{"formula": "Mg5N2TeCl2", "sg": "#139", "xc": "r²SCAN+rVV10", "incompressibility [GPa]": 42}
{"formula": "cubic boron arsenide", "case": "at p = 8 GPa", "xc": "GGA-PBEsol", "incompressibility [GPa]": 172, "experimental value": "BAs (zinc blende, F-43m) at ambient pressure: bulk modulus = 148 GPa"}
{"formula": "DyB2O4Cl", "sg": "P-1", "xc": "r²SCAN+rVV10", "incompressibility [GPa]": 79}
{"formula": "Cs2GeF6", "sg": "Fm-3m", "xc": "GGA-PBEsol", "incompressibility [GPa]": 17}
{"formula": "NbCrB4", "sg": "#191", "xc": "r²SCAN", "incompressibility [GPa]": 252}
{"formula": "Ba2NH", "sg": "R-3m", "case": "-1% biaxial strain in the (0001) plane", "xc": "GGA-PBEsol", "incompressibility [GPa]": 39}
{"formula": "Li4ZnCd3As4", "sg": "#215", "xc": "PBE+D3(BJ)+U", "incompressibility [GPa]": 56}
{"formula": "UAu2Si2", "sg": "I4/mmm", "xc": "r²SCAN", "incompressibility [GPa]": 124}
{"formula": "ScAlN2", "sg": "#123", "case": "under uniaxial strain of -1.5% in the [110] direction", "xc": "GGA-PBEsol", "incompressibility [GPa]": 234}
{"formula": "CuRu3", "sg": "#187", "xc": "MACE-MPA-0 (machine-learned potential)", "incompressibility [GPa]": 255}
{"formula": "BeAl2C2", "sg": "R-3m", "xc": "r²SCAN", "incompressibility [GPa]": 177}
{"formula": "body-centered cubic tantalum", "case": "at p = 16 GPa", "xc": "GGA-PBEsol", "incompressibility [GPa]": 265, "experimental value": "Ta (Im-3m) at ambient pressure: bulk modulus = 200 GPa"}
{"formula": "Hf2NbCN2", "sg": "#156", "xc": "r²SCAN", "incompressibility [GPa]": 273}
{"formula": "lanthanum scandate", "sg": "#187", "case": "cell parameters taken from LaLuO3", "xc": "GGA-PBEsol", "incompressibility [GPa]": 84}
{"formula": "TaCo2B4", "sg": "#71", "xc": "r²SCAN", "incompressibility [GPa]": 314}
{"formula": "elpasolite Cs2NaInF6", "xc": "GGA-PBEsol", "incompressibility [GPa]": 39}